monoclinic tin iridium sulfide SnIr2S5 (P2/m) / r2SCAN and r2SCAN+rVV10 / high-frequency dielectric constant: 10.1 / ionic dielectric constant: 2.04 / optical refractive index: 3.18 / birefringence magnitude: 0.505 / electronic zero-frequency reflectivity R(0): 0.272 / α_e: 27.8 Å³ per formula unit
tetragonal AlAsO4 (I-4) / HSE / calculated bandgap: 6.6 eV
cubic perovskite BaBiO3, at 4 GPa / HSE12s / N(E) within ~0.2 eV of E_F: 0.117 states/eV per atom
monoclinic LiGa(NH2)4 (P21/c) / r2SCAN+rVV10 / Ga 4s PDOS per atom integrated over occupied states: 0.8 / centroid of the occupied Ga 4s PDOS (E_VBM = 0): -6.94 eV / Ga 4p PDOS per atom integrated over occupied states: 1.0 / centroid of the occupied Ga 4p PDOS (E_VBM = 0): -2.83 eV / N 2p PDOS per atom integrated over occupied states: 4.4 / centroid of the occupied N 2p PDOS (E_VBM = 0): -3.06 eV
orthorhombic lithium phosphide Li4P3 (Pnma) / r²SCAN / CIELAB lightness: 54 / redness (a*): 11 / yellowness (b*): -4 / chroma C*: 11
tetragonal Al3NAs2 (I-4m2), +1.5% uniaxial strain along [110] / mBEEF / calculated bandgap: 0.7 eV
hexagonal Sr2Ag2PAs (P-6m2) / GGA-PBEsol / min. optical phonon freq. at Γ (imag. as negative): 62.17 cm-1
monoclinic Cs2RbKCd4Sb4 (C2/m) / r²SCAN (remark: doubtful: it includes the strain energy of another functional's geometry) / formation energy referenced to the P-3m1 phases of CsKCd2Sb2 and CsRbCd2Sb2: 1.675 meV/atom
triclinic C26H10N4S4 (P-1) / rVV10 / average volume per atom: 12 Å3/atom; vs lab value: volume 12.22 Å³/atom (298 K, diffraction)
tetragonal Au6In intermetallic (P4/mmm) / r²SCAN / enthalpy of formation: 0.0 eV atom⁻¹
trigonal Al3Co2 intermetallic (P-3m1) / GGA-PBEsol / bulk modulus B_0: 150 GPa
3R-MoSeS / r2SCAN+rVV10 / average self-force constant of Mo: 382 N/m / average self-force constant of Se: 198 N/m / average self-force constant of S: 199 N/m
pyrochlore Tb2Sn2O7, at 300 K / r²SCAN / wavenumber below which modes carry 50% of the heat in a polycrystal with 100 nm grains: 68 cm-1 / wavenumber below which modes carry 90% of the heat in a polycrystal with 100 nm grains: 261 cm-1
orthorhombic Ba2Y(CO3)2F3 (Pbcn), O on the F site (O_F), site 8d at 0.09 0.15 0.58, in the growth that favours it most / r2SCAN with HSE06 band edges / E_form (E_F at midgap): 0.26 eV
monoclinic zinc manganese fluoride ZnMnF5 (C2/c) / r2SCAN+U / % change in a per 1% change in cell volume: 0.29 / per cent change in b-axis length for a unit-cell volume change of 1 per cent: 0.24 / percent expansion of the c axis for 1% volume expansion: 0.45
orthorhombic NaYGeO4 (Pnma) / r²SCAN / Y 4d PDOS per atom integrated over occupied states: 1.1 / centroid of the occupied Y 4d PDOS (E_VBM = 0): -2.22 eV / Ge 4s PDOS per atom integrated over occupied states: 0.5 / centroid of the occupied Ge 4s PDOS (E_VBM = 0): -6.07 eV / Ge 4p PDOS per atom integrated over occupied states: 1.0 / centroid of the occupied Ge 4p PDOS (E_VBM = 0): -3.29 eV
tetragonal SrRhGeSi2 (I4mm) / r²SCAN / interband ε_2 at 3 eV: 14 / interband ε_2 at 5 eV: 7.6
orthorhombic lithium tantalum niobium oxide Li3Ta2NbO9 (Cmmm) / SevenNet-l3i5 (machine-learned potential) / min. optical phonon freq. at Γ (imag. as negative): -214.3 cm-1
CaB12 (Fm-3m) / r²SCAN / bulk modulus B_0: 206 GPa
monoclinic scandium hafnium niobium nitride Sc2HfNb3N6 (C2/m) / r²SCAN / CIELAB lightness: 87 / redness (a*): -2 / yellowness (b*): 8 / chroma C*: 9
tetragonal CaZnAl3 intermetallic (I4mm) / r²SCAN / bulk modulus B_0: 67 GPa
orthorhombic TiNiCu4Al2 intermetallic (Pmmm), neutral Ni on the Ti site (Ni_Ti), 32-atom cell / optB86b-vdW / N(E) within ~0.4 eV of E_F: 0.547 states/eV per atom
monoclinic yttrium zinc oxide Y2ZnO4 (C2/m), Cl incorporated on the O sublattice (Cl_O), site 4i at 0.3 0 0.93 / r2SCAN with HSE06 band edges / spectral width of the emission at T = 300 K (h⁺ capture, initial q = -1): 0.60 eV
cubic SrMg intermetallic (Pm-3m) / r²SCAN / plasma frequency: 4.65 eV / rms electron group velocity at E_F: 5.86 ×10⁵ m/s / electrical resistivity times electron MFP: 14.7 ×10⁻¹⁶ Ω m²
GdCoSi2 (Cmcm), (110) surface, ending in Gd over Si / r²SCAN / local magnetic moment of the topmost Gd atoms: 7.09 Bohr magnetons
(100)-oriented monoclinic VOF3 surface (P21/c), F-terminated, with O beneath, from the bulk band edges / HSE / E_vac − E_VBM: 11.2 eV
orthorhombic ScZr2In3 intermetallic (Cmmm) / r²SCAN / Sc–In nearest-neighbor distance: 3.14 angstrom / Zr–In nearest-neighbor distance: 3.14 angstrom
Os (0001)/Ta-terminated Ta2N (10−11) (ε-Fe2N structure) interface / r2SCAN+rVV10 / work of separation: 5.44 J m-2 / work of adhesion (limited to the metal's work of cohesion): 5.44 J m-2 / interfacial separation: 1.88 angstrom
monoclinic CoNi2 intermetallic (C2/c) / r2SCAN + SOC / Co orbital moment for magnetization along the b axis: 0.077 Bohr magnetons
hexagonal Zr5GaBi intermetallic (P63/mmc) / r²SCAN / total magnetic moment per atom: 0.0 μB per atom
tetragonal Ti5Pt3 intermetallic (P-4m2) / r²SCAN (remark: metallic, and in good metals electrons carry most of the heat) / Pugh ratio (K/G): 2.31 / longitudinal wave velocity: 5.21 km/s / transverse speed of sound: 2.73 km/s / Debye velocity: 3.06 km/s / θ_Debye: 364 K / minimum lattice contribution to the thermal conductivity: 0.95 W/m-K
monoclinic SrIn2Sn intermetallic (P21/m) / r²SCAN / Fermi-level DOS projected onto Sr 4d orbitals (per eV per Sr atom): 0.29 / Fermi-level DOS projected onto In 5s orbitals (per eV per In atom): 0.063 / Fermi-level DOS projected onto In 5p orbitals (per eV per In atom): 0.24 / Fermi-level DOS projected onto Sn 5s orbitals (per eV per Sn atom): 0.045 / Fermi-level DOS projected onto Sn 5p orbitals (per eV per Sn atom): 0.16